At the r²SCAN, with independent particles level, μ-Mo6Co7 shows a film's extinction coefficient k at 193 nm of 2.59 and a film's refractive index n at 193 nm of 0.96.

At the r²SCAN+rVV10 with HSE06 band edges level, the Ba_K defect in K2ThSeS2 in #12 (site 2d at 0 0.5 0.5) (remark: further charges may be stable) shows a unpaired electrons (charge +1) of 0.00 and a unpaired electrons (charge 0) of 1.

According to Meep, on r²SCAN with the gap of HSE06, NiCrO4 in #63 has a wire-grid extinction ratio at 193 nm of 26.2 dB and a wire-grid transmittance at 193 nm of 28 %.

At the r²SCAN+U+rVV10 level, RbMoCl6 in #15 shows a hole mass (along c) of 1.8 m_e, a hole mass (along b) of 3.2 m_e and a hole mass (normal to the bc plane) of 7.6 m_e.

According to r²SCAN, Sr4ZnGa3 in #44 has a field gradient Vzz (Zn) of -6.41 ×10²¹ V/m², a field gradient's asymmetry (Zn) of 0.87, a quadrupole coupling size (Zn) of 18.9 MHz and a highest NQR line (Zn) of 5.11 MHz.

According to r²SCAN, Sc5In2Bi in #140 has an absorption of a small sphere in water (400 to 700 nm) of 18 μm²/μm³ and an absorption of a small sphere in water (700 to 1350 nm) of 5.6 μm²/μm³.

At the TPSS level, Cd3PbSe4 in #160 (on the lattice of Cd3HgSe4) shows a computed band gap of 1.01 eV.

According to r²SCAN, Zr on Y's site next to interstitial H in cubic Y2O3 in Ia-3 has a transition level above valence band (+2/0) of 2.39 eV, a transition level above valence band (0/-1) of 4.47 eV and a transition level above valence band (-1/-2) of 4.80 eV.

At the r²SCAN+rVV10 level, the Zr-terminated SrZrO3 (101) (orthorhombic perovskite structure)–RuAl (110) interface (remark: this method failed a lab check: a work of adhesion's change between two substrates) shows a work of separation of 1.66 J/m², a work of adhesion (at most twice the metal's surface energy) of 1.66 J/m² and a contact angle of 113 degrees.

According to r²SCAN, Ti4Cu2Ga5 in #10 has an elastic constant (C44) of 69.7 GPa, an elastic constant (C55) of 74.1 GPa, an elastic constant (C66) of 76.6 GPa, an elastic constant (C15) of -9.1 GPa and an elastic constant (C35) of -1.2 GPa.

In the lab, Co (Fm-3m) shows a volume of 11.13 Å³/atom (diffraction). According to MEAM (force field), Co in #223 has a volume of 11.2 Å³/atom.

At the r²SCAN level, Y3Ni7B2 in #194 shows a unscreened plasma energy of free electrons of 2.68 eV, a least unscreened plasma energy over polarisations of 2.54 eV, a lowest plasmon of 10.44 eV, a plasmonic quality −ε1/ε2 at 633 nm of 0.21, a sunlight absorbed by an opaque piece of 40 % and a daylight through a 10 nm film of 24 %.

At the r²SCAN level, Ca5La in #123 shows a colour CIELAB (L*) of 86, a colour CIELAB (a*) of 0.00, a colour CIELAB (b*) of 7 and a colour CIELAB (C*) of 8.

At the r²SCAN+rVV10 level, Ba2SiSe2S2 in #11 shows a hole mass (along b) of 0.22 m_e, a hole mass (along c) of 7.5 m_e and a hole mass (normal to the bc plane) of 39 m_e.

According to r²SCAN+U with the gap of HSE06, with independent particles, AgRu2V3O12 in #2 has a film's extinction coefficient k at 248 nm of 1.17 and a film's refractive index n at 248 nm of 2.17.

According to r²SCAN+rVV10, amorphous Ta2O5–Bi2O3–HfO2–TiO2 (35.1 mol% Ta2O5, 14.2 mol% Bi2O3, 26.9 mol% HfO2, 23.9 mol% TiO2) (remark: a learned potential made the glass) has a harmonic heat capacity (500 K) of 0.350 J/(g K) and a harmonic heat capacity (600 K) of 0.362 J/(g K).

When Nb3P (P42/n) is measured, the density is 7.875 g/cm³ (X-ray). According to r²SCAN, Nb3P in #86 has a shear modulus of 77.3 GPa, a Young's modulus of 206 GPa, a Poisson ratio of 0.33, a density of 7.82 g/cm³, a hydrostatic bulk modulus of 204 GPa and a universal anisotropy index of 0.58.

At the r²SCAN+rVV10 level, Fd-3m MgAl2O4(100) on Pca21 CoAsS(010) shows a shortest distance across of 1.96 Å.

According to r²SCAN+rVV10, NiPtTe2 in #160 has a formation energy of -0.24 eV/atom.

According to r²SCAN+rVV10 with HSE06 band edges, the V_Pd defect in BaPdS2 in #63 (in the growth that favours it most) (remark: further charges may be stable) has a formation energy with Fermi level at valence band top (charge +2) of 0.31 eV, a formation energy with Fermi level at valence band top (charge 0) of 1.07 eV and a formation energy with Fermi level at valence band top (charge -2) of 2.75 eV.

According to r²SCAN with spin-orbit coupling, stannite CuZn2InS4 has a share of Rashba's pattern in the conduction edge's spins in r2SCAN of 0.00 % and a valley splitting of the valence edge in r2SCAN of 0.000 meV.

At the r²SCAN+rVV10 level, Y8NTe4Se3 in R-3m shows a mean Bader charge (Y) of 1.64 e, a mean Bader charge (N) of -2.23 e, a mean Bader charge (Te) of -1.44 e and a mean Bader charge (Se) of -1.69 e.

At the r²SCAN+U level, LiMnF4 in P21/c shows an electron mass (at 10° from a) of 4.0 m_e, an electron mass (at 10° from the normal to the ab plane) of 11 m_e and an electron mass (along b) of 15 m_e.

At the r²SCAN level, Na3VO3S in #161 shows a largest longitudinal e of 0.13 C/m², a largest longitudinal d of 2.9 pC/N, a largest shear d of 5.0 pC/N, a size of hydrostatic d of 0.8 pC/N, a largest longitudinal g of 47.7 mV m/N and a largest thickness coupling k2 of 0.4 %.